compound	conventional cell volume (measured)
CuAlSe2 (chalcopyrite, I-42d, Z = 4)	342.1 Å³, or 21.38 Å³ per atom
Ti (α, hP2, P63/mmc, 2 atoms per cell, 298 K)	35.31 Å³, or 17.65 Å³ per atom
TbCd3 (P63/mmc, Z = 2, diffraction)	184.9 Å³, or 23.12 Å³ per atom
Ca(AlSi)2 (P-3m1, Z = 1, single crystal, single-crystal X-ray diffraction)	105.5 Å³, or 21.11 Å³ per atom
ZnIn2S4 (α, R3m, hexagonal axes, Z = 3)	475.7 Å³, or 22.65 Å³ per atom
Cs (bcc, Im-3m, 2 atoms per cell, 263 K)	230.3 Å³, or 115.17 Å³ per atom
K3SbSe4 (R3c, hexagonal axes, Z = 6, diffraction)	1524 Å³, or 31.74 Å³ per atom
ThO2 (Fm-3m, 12 atoms per cell, X-ray diffraction)	176.6 Å³, or 14.71 Å³ per atom
CuFe2O4 (alloy, Fd-3m, Z = 8, room-temperature powder XRD)	586.4 Å³, or 10.47 Å³ per atom
H14C4N2Cl2O (C2/c, 92 atoms per cell, 297 K, diffraction)	835.5 Å³, or 9.08 Å³ per atom
Ti3Ir (Pm-3n, 8 atoms per cell, diffraction)	125.2 Å³, or 15.64 Å³ per atom
Sc3RhC4 (C2/m, Z = 4, diffraction)	369.6 Å³, or 11.55 Å³ per atom
TiSe2 (CdI2 type, P-3m1, Z = 1)	64.75 Å³, or 21.58 Å³ per atom
Al8Cu4Er (Mn12Th type, I4/mmm, Z = 2)	389.4 Å³, or 14.98 Å³ per atom
TbSi2Rh2 (I4/mmm, 10 atoms per cell, diffraction)	161.6 Å³, or 16.16 Å³ per atom
MgBHO3 (P21/c, 48 atoms per cell, diffraction)	408.6 Å³, or 8.51 Å³ per atom